RuFeTi₆ [I4/mmm, #139] / r2SCAN meta-GGA / shear modulus: 67.0 GPa / Young's modulus: 173 GPa / Poisson ratio: 0.29 / density: 5.97 g/cm³ / hydrostatic bulk modulus: 138 GPa / universal anisotropy index: 0.30
Ca3PtIn5 [P-62m] / r2SCAN meta-GGA / shear modulus: 29.9 GPa / Young's modulus: 75.1 GPa / Poisson ratio: 0.26 / density: 6.52 g/cm³ / hydrostatic bulk modulus: 51.4 GPa / universal anisotropy index: 1.9
ordered Hf₀.₅Ti₀.₅N [R-3m, #166] / r2SCAN meta-GGA / shear modulus: 178 GPa / Young's modulus: 439 GPa / Poisson ratio: 0.23 / density: 9.95 g/cm³ / hydrostatic bulk modulus: 274 GPa / universal anisotropy index: 0.19
wurtzite magnesium sulphide / r2SCAN meta-GGA / shear modulus: 21.0 GPa / Young's modulus: 56.3 GPa / Poisson ratio: 0.34 / density: 2.06 g/cm³ / hydrostatic bulk modulus: 59.7 GPa / universal anisotropy index: 0.02; vs experiment: MgS (Fm-3m): density 2.68 g/cm³ (pycnometry), bulk modulus 78.9 GPa (powder, high-pressure equation of state)
GdFeNi4 [P6/mmm] / r2SCAN meta-GGA / shear modulus: 69 GPa / Young's modulus: 179 GPa
Ba2Pd2In3 [C2/m] / r2SCAN meta-GGA / shear modulus: 19.7 GPa / Young's modulus: 52.2 GPa / Poisson ratio: 0.33 / density: 7.16 g/cm³ / hydrostatic bulk modulus: 48.5 GPa / universal anisotropy index: 1.2
Sc₈CO₄N₃ [R-3m, #166] / r2SCAN meta-GGA / shear modulus: 142 GPa / Young's modulus: 343 GPa / Poisson ratio: 0.20 / density: 4.37 g/cm³ / hydrostatic bulk modulus: 194 GPa / universal anisotropy index: 0.01
CaSiTeO6 [P312] / r2SCAN meta-GGA / shear modulus: 70.9 GPa / Young's modulus: 180 GPa / Poisson ratio: 0.27 / density: 4.55 g/cm³ / hydrostatic bulk modulus: 117 GPa / universal anisotropy index: 1.2